[r²SCAN+U+rVV10] FeZrBr7 (space group Pc, no. 7): EFG V_zz (Fe) = -4.81 ×10²¹ V/m², EFG asymmetry parameter η at the Fe site = 0.90, EFG V_zz (Zr) = 4.47 ×10²¹ V/m², EFG asymmetry parameter η at the Zr site = 0.50, absolute value of eQV_zz/h at the zirconium nucleus = 19.0 MHz, frequency of the uppermost Zr NQR line = 5.47 MHz
[r²SCAN+rVV10] orthorhombic InGaN2(100) [wurtzite (11-20)] on a rhombohedral NaTmS2(10-14) substrate: W_sep = 1.98 J m-2, shortest nearest-neighbor distance across the interface = 2.23 Å, interface dipole = 0.392 eV
[DFT-r2SCAN] stannite-type Cu2HgGeS4: compressive thermal stress along a per unit temperature rise in a fixed cell at 300 K = 2.4 MPa/K, ∂P_b/∂T at constant strain at 300 K = 2.4 MPa/K, thermal pressure coefficient along the c axis at 300 K = 2.2 MPa/K
[DFT-r2SCAN] CaCo2Ga3 (space group Cmcm), (110) surface, ending in Ga over Ca: change in distance of the outermost Ga atoms from the slab midplane on relaxation = -0.19 Å
[HSE06+SOC] CaAgScF6 (space group P42nm), electrons: maximum PF/τ at 600 K = 9.4 ×10¹⁰ W/(m K² s), maximum PF/τ at 900 K = 17 ×10¹⁰ W/(m K² s)
[r²SCAN+SOC] Sr3BN3 (space group P4/mmm, no. 123) (remark: The undoped crystal's own electrons and holes change the coefficient by 10 μV/K or more up to 10¹⁸ per cm³ at 900 K, and the second set's often at heavier doping and lower temperature too. Those values hang on the gap, and on giving electrons and holes the same relaxation time. r2SCAN usually makes a gap too narrow. HSE06 gives these bands a gap of 1.30 eV): intrinsic σ/τ along the a axis at 600 K = 0.0013 ×10¹⁸ per Ω m s, intrinsic σ/τ along the a axis at 900 K = 0.037 ×10¹⁸ per Ω m s, relaxation-time-normalized electrical conductivity of the undoped crystal parallel to the c axis at 600 K = 0.0016 ×10¹⁸ per Ω m s, relaxation-time-normalized electrical conductivity of the undoped crystal parallel to the c axis at 900 K = 0.045 ×10¹⁸ per Ω m s
[DFT-HSE06] wurtzite-derived Mg2SbN3, N self-interstitial (N_i) (remark: further charges may be stable): (+2/+3) level relative to the valence band maximum = 0.58 eV, (+2/+3) level's depth below the conduction band minimum = 2.12 eV, (+1/+2) level relative to the valence band maximum = 0.91 eV, (+1/+2) level's depth below the conduction band minimum = 1.80 eV, (0/+1) level relative to the valence band maximum = 1.11 eV, (0/+1) level's depth below the conduction band minimum = 1.59 eV
[DFT-r2SCAN] La3Pd4Ge4 (space group Immm), (107) surface: γ_surf = 1.03 J m-2
[r²SCAN with HSE06 band edges] ZrP2O7 (space group Pnnm), S on O's site, site 8h at 0.2 0.93 0.27, in the growth that favours it most (remark: further charges may be stable; The perfect crystal gains by a distortion that a defect or a carrier set off in another calculation, so it is probably unstable at 0 K, and these numbers are for the undistorted form): defect formation energy at the valence band maximum (q = +2) = -1.78 eV, defect formation energy at the valence band maximum (q = +1) = -1.25 eV, defect formation energy at the valence band maximum (q = 0) = 0.23 eV
[MACE-MPA-0 (machine-learned potential)] Sc2Pt8P (space group P4/mmm), at 3 GPa: mean atomic volume = 15.7 Å^3/atom
[DFT-HSE06] monoclinic hafnium oxide (space group P21/c, no. 14), Zr at the Hf position next to a Hf vacancy defect (Zr_Hf–Vac_Hf) (remark: the host may rearrange around Zr_Hf–v_Hf(0); the host may rearrange around Zr_Hf–v_Hf(-1)): (−1/0) level relative to the valence band maximum = 1.93 eV, (−1/0) level's depth below the conduction band minimum = 3.76 eV
[r²SCAN with HSE06 band edges] zirconium oxysulfide (space group P213, no. 198), F at the S position (F_S), growth conditions giving the lowest defect formation energy: ΔH_f (E_F = E_VBM + E_g/2) = 0.04 eV
[DFT-r2SCAN] V6Mn7 (space group R-3m, no. 166): orbital-resolved DOS at E_F for V 3d (eV⁻¹ per V atom) = 0.77, orbital-resolved DOS at E_F for Mn 3d (eV⁻¹ per Mn atom) = 0.61
[PET-MAD-S 1.6 (machine-learned potential)] PbCdSn2Se4 (space group C2/m, no. 12): B_0 = 46 GPa
[r²SCAN+rVV10] hexagonal LiPd(10-11) on a trigonal Rb2PtC2(10-10) substrate (remark: this method failed a lab check: work of separation): W_sep = 0.657 J m-2
[r²SCAN+rVV10] V(110)/ML ZrS2 (remark: the sheet didn't stay whole): unrelaxed W_sep = 3.55 J m-2, interlayer spacing at the contact = 1.78 Å, work function Φ of the contact = 4.96 eV, vacuum-level shift ΔE_vac upon sheet adsorption = 0.104 eV
[DFT-r2SCAN] Ta2NiRu (space group I4/mmm): N(E_F) including spin-orbit coupling = 0.63 per eV per atom, cohesive energy per atom with spin-orbit coupling (SOC) = 6.68 eV atom⁻¹
[r²SCAN+U+rVV10] Rb3W2Cl9 (space group P63/mmc, no. 194) (remark: without LO-TO splitting): highest Γ-point phonon frequency = 337 cm^-1
[DFT-HSE06] TaSi2C3 (space group Cmc21) (remark: doubtful: it includes the strain energy of another functional's geometry): E_form = -0.01 eV atom⁻¹
[PET-OMat-S (machine-learned potential)] Ba2Pt2Pd2Sb3 (space group I-4m2, no. 119): elastic modulus C44 = 27.13 GPa, Poisson's ratio (Voigt–Reuss–Hill average) = 0.353, polycrystalline longitudinal sound velocity = 3.462 km/s, S-wave velocity of the polycrystalline material = 1.650 km/s, Debye temperature from elastic constants = 186.2 K
[DFT-r2SCAN] ScGaO3 (space group C2/m): mean atomic volume = 11.8 Å^3/atom
[DFT-r2SCAN] primitive tetragonal YRh4B4: plasma energy ħω_p = 3.8 eV, root-mean-square Fermi velocity = 0.36 ×10⁶ m/s, D(E_F) including both spins = 0.50 per eV per atom, electron-phonon coupling strength = 1.04, transport electron-phonon coupling constant = 1.07, energy below which phonons contribute 50% of the transport coupling constant λ_tr = 15 meV; vs measured: electron–phonon coupling constant = 0.69 (by McMillan's formula, from Tc and Debye temperature)
[DFT-r2SCAN] Ti8Ta17W7 (space group Fm-3m, no. 225): B_0 = 183 GPa
[HSE06+BSE] Hf3SiO8 (space group P-43m, no. 215): binding energy of the first direct exciton = 0.709 eV, optical gap (lowest bright exciton) = 5.385 eV, n(589 nm) with excitonic effects = 2.191
[DFT-r2SCAN] Yb3Co2H12 (space group P-3m1): orbital-resolved DOS at E_F for Yb 5d (eV⁻¹ per Yb atom) = 0.044, orbital-resolved DOS at E_F for Yb 4f (eV⁻¹ per Yb atom) = 2.80, orbital-resolved DOS at E_F for Co 3d (eV⁻¹ per Co atom) = 0.12, orbital-resolved DOS at E_F for H 1s (eV⁻¹ per H atom) = 0.006
[r²SCAN+rVV10] C7H5NO4 (space group P-1, no. 2): calculated bandgap energy = 2.98 eV
[r²SCAN+U] RbCaUCl6 (space group P-31c, no. 163): VBM offset between the two spin channels = 3.37 eV, CBM offset between the two spin channels = 0.52 eV
[DFT-r2SCAN] MgCu5 (space group P-62m): B_0 = 115 GPa
[r²SCAN+rVV10] Gd(NO3)3 (space group P21/c): EFG V_zz (Gd) = -6.56 ×10²¹ V/m², EFG asymmetry parameter η at the Gd site = 0.67, absolute value of eQV_zz/h at the gadolinium nucleus = 201 MHz, frequency of the uppermost Gd NQR line = 108 MHz
[DFT-r2SCAN] CaBiO(PO4) (space group P-1, no. 2): K/G = 1.89, longitudinal sound velocity = 4.22 km/s, shear sound velocity = 2.35 km/s, Debye-averaged speed of sound = 2.62 km/s, Debye temperature = 324 K, minimal lattice thermal conductivity (k_min) = 0.86 W m⁻¹ K⁻¹
[DFT-r2SCAN] MgNi7Sb2 (space group I4/mmm, no. 139): orbital-resolved DOS at E_F for Ni 3d (eV⁻¹ per Ni atom) = 0.79, orbital-resolved DOS at E_F for Sb 5s (eV⁻¹ per Sb atom) = 0.035, orbital-resolved DOS at E_F for Sb 5p (eV⁻¹ per Sb atom) = 0.41
[r²SCAN+rVV10] La8PSe4S3 (space group R-3m, no. 166): ρλ along the worst axis = 29.9 ×10⁻¹⁶ Ω m²